Simulation summary

Ti6O (titanium oxide) (P-31c)
functional: r²SCAN
volume: 15.2 Å³/atom
experiment: volume = 15.49 Å³/atom (diffraction)

Cs2LaUSe4 (cesium lanthanum uranium selenide) (P2/m)
functional: r2SCAN+rVV10
volume: 34.9 Å³/atom

Mg2TiSiN4 (Pmn21)
functional: r²SCAN
volume: 11.5 Å³/atom

Y2PdAuAl4 intermetallic (Amm2)
functional: GGA-PBEsol
volume: 18.7 Å³/atom

Sn2Ta3SbO12 (P1)
functional: MACE-MPA-0 (machine-learned potential)
volume: 13.5 Å³/atom

Zn2V1.5P0.5O7 (C2/m), random alloy
functional: r²SCAN
volume: 12.0 Å³/atom

CsAlGeSe3 (Cmcm)
functional: r2SCAN+rVV10
volume: 29.0 Å³/atom

IrV2O5 (iridium vanadium oxide) (Pm)
functional: r2SCAN+U
volume: 10.4 Å³/atom

inverse trirutile Cr2WO6 (P42/mnm)
functional: r²SCAN
volume: 10.3 Å³/atom
experiment: volume = 10.35 Å³/atom (diffraction)

ordered Ga0.75Al0.25N (Amm2), +3% [001] uniaxial strain
functional: PET-OMat-S (machine-learned potential)
volume: 11.6 Å³/atom

Ho2CoIn8 intermetallic (P4/mmm)
functional: r²SCAN
volume: 22.6 Å³/atom

BaBiTeO6 (P312)
functional: r²SCAN
volume: 17.1 Å³/atom

Ag4Al intermetallic (I4/m)
functional: EAM (force field)
volume: 16.9 Å³/atom

ScNb2O6 (scandium niobium oxide) (P2_1), -1% [100] uniaxial strain
functional: PET-OMat-S (machine-learned potential)
volume: 12.3 Å³/atom

Fe2Al intermetallic (P-3m1)
functional: GGA-PBEsol
volume: 11.8 Å³/atom

ZrMn2BC (Cmcm)
functional: r²SCAN
volume: 11.1 Å³/atom

Gd15CuSi8O40 (P1)
functional: r²SCAN
volume: 12.8 Å³/atom

Li2Sc6Sb3Te6 (C2/m)
functional: r²SCAN
volume: 27.1 Å³/atom

BaPdIn3 intermetallic (Cmcm)
functional: r²SCAN
volume: 27.1 Å³/atom

Sc4Ir2Cu (R-3m)
functional: r²SCAN
volume: 18.6 Å³/atom

BaCu2InSe3S (Cm)
functional: r²SCAN
volume: 24.6 Å³/atom

Mn2NbSe6 (manganese niobium selenide) (C2/m)
functional: r2SCAN+rVV10
volume: 21.8 Å³/atom

Y2ScN3 (P-3m1)
functional: r²SCAN
volume: 13.6 Å³/atom

Ti4Pt3Cu4 intermetallic (Immm)
functional: r²SCAN
volume: 14.1 Å³/atom